Calculated properties

compound, space group, experimental value, theory, remark, result
BaSO4, Cmcm, -, r2SCAN meta-GGA, -, average electron effective mass 0.52 mₑ
Sr2SnTe3, Immm, -, r2SCAN with spin–orbit coupling, "The undoped crystal's own electrons and holes change the coefficient by 10 μV/K or more up to 10¹⁸ per cm³ at 900 K, and the second set's often at heavier doping and lower temperature too. Those values hang on the gap, and on giving electrons and holes the same relaxation time. r2SCAN usually makes a gap too narrow. HSE06 gives these bands a gap of 1.56 eV", equilibrium electron-hole pair density of the undoped crystal at 900 K 5.8e+16 cm^-3
SrMg2O3, Immm, -, r2SCAN shifted to the HSE06 gap, -, long-wavelength refractive index 1.76; high-frequency dielectric constant 3.11; index of refraction at 589 nm 1.79; Δn(λ → ∞) 0.044; 589 nm birefringence 0.048; V_d 45
ZrCl, R-3m, -, r2SCAN with spin–orbit coupling, "The undoped crystal's own electrons and holes change the coefficient by 10 μV/K or more up to 10²⁰ per cm³ at 300 K, up to 10²⁰ at 600 K and up to 10²¹ at 900 K, and the second set's often at heavier doping and lower temperature too. Those values, of which some even have their sign reversed, hang on the overlap, and on giving electrons and holes the same relaxation time. r2SCAN can close a real gap. HSE06 gives these bands no gap", Seebeck tensor component S_aa at 300 K without doping -38 uV/K; Seebeck tensor component S_aa at 600 K without doping -43 uV/K; Seebeck tensor component S_aa at 900 K without doping -46 uV/K; intrinsic c-axis thermopower at 300 K -74 uV/K; intrinsic c-axis thermopower at 600 K -113 uV/K; intrinsic c-axis thermopower at 900 K -144 uV/K
Sr3Ag8Al3, C2/m, -, r2SCAN meta-GGA, -, imaginary part of the interband dielectric function at 3 eV 6.7; imaginary part of the interband dielectric function at 5 eV 3.8
HoVO4, P4/nbm, HoVO4 (I41/amd): band gap 3.79 eV (optical absorption), HSE06 hybrid DFT, 4f levels left out, theoretical bandgap 3.72 eV
LiH2SeI, Pmma, -, r2SCAN+rVV10, -, energy above the convex hull 22 meV/atom; cohesive energy per atom 2.62 eV per atom; volumetric mass density 3.44 g cm⁻³; formation enthalpy with spin-orbit coupling -0.525 eV per atom
CsNa(NO3)2, C2/c, -, r2SCAN meta-GGA, -, main component V_zz of the EFG tensor at Cs -2.93 ×10²¹ V/m²; electric field gradient asymmetry η at the cesium nucleus 0.77; absolute value of the nuclear quadrupole coupling constant of cesium 0.243 MHz; frequency of the uppermost Cs NQR line 0.049 MHz; main component V_zz of the EFG tensor at Na -0.21 ×10²¹ V/m²; electric field gradient asymmetry η at the sodium nucleus 0.25